compound, space group, system, functional, result, measured
titanium gallium germanide Ti5Ga2Ge, No. 140, -, r2SCAN, absolute value of eQV_zz/h at the germanium nucleus 8.30 MHz; highest nuclear quadrupole resonance frequency of germanium 1.38 MHz, -
Ba2SiTe4, No. 11, -, HSE06, electron Fermi-surface complexity factor calculated with the HSE06 hybrid functional 1.3; effective mass m* of electrons along the axis of smallest mass from the HSE06 hybrid functional 0.46 m_0; largest principal electron effective mass (HSE06) 3.39 m_0; smallest HSE06-calculated vertical energy difference between the electron band and the next band near the CB edge 0.31 eV; assured N_v*K* for electrons (HSE06) 1.3; assured HSE06 electron DOS effective mass 0.85 m_0, -
Al4Sb3As, P-43m, holes, PBEsol on HSE06 bands+SOC, ħω_max 43 meV, -
LaCeAsO2, No. 107, -, r2SCAN, electron DOS effective mass 22 m_0; effective density of states in the conduction band at 300 K 2.6e+21 per cm³; energy distance from the lowest conduction band to the next 0.02 eV; valence-band hole effective mass 0.77 m_0; density of states effective mass of holes 2.4 m_0; N_V (300 K) 9.5e+19 per cm³, -
MnTe6O13, No. 148, calculated at 300 K, r²SCAN+U, a-axis phonon thermal conductivity κ_ph 1.5 W/m-K; lattice thermal conductivity along the b axis 1.5 W/m-K; lattice thermal conductivity along [001] 1.2 W/m-K, -
SrCrSi4O10, No. 130, calculated at 300 K, r²SCAN+U, ω at 90% κ_ph accumulation 519 cm⁻¹, -
CuSeO3, P-1, -, r2SCAN, volume per atom 13.5 Å^3/atom, volume = 13.20 Å³/atom (diffraction)
cadmium uranium fluoride Cd2UF8, No. 121, -, r²SCAN+U, m(U) 1.65 μB, -
C6H6N4S4, C2/c, -, HSE06, computed direct band gap 4.42 eV; computed E_g^SOC 4.39 eV, -
CdSb2O6, P-31m, -, r²SCAN+rVV10, net magnetic moment μ 0.00 μB per atom, -
Ca2In5Sn, Pbam, -, r2SCAN, bare Drude plasma energy 6.52 eV; smallest principal Drude plasma energy ħω_p 6.41 eV; first (lowest) plasmon energy 11.74 eV; plasmonic figure of merit −ε′/ε″ at 633 nm 1.6; absorptance averaged over the solar spectrum in the opaque limit 17 %; T_lum (film thickness 10 nm) 22 %, -
ZrTaFe intermetallic, No. 74, -, r2SCAN, "normalized volume derivative of the magnetic moment, (V/M)(dM/dV) 2.19; bulk modulus 146 GPa", -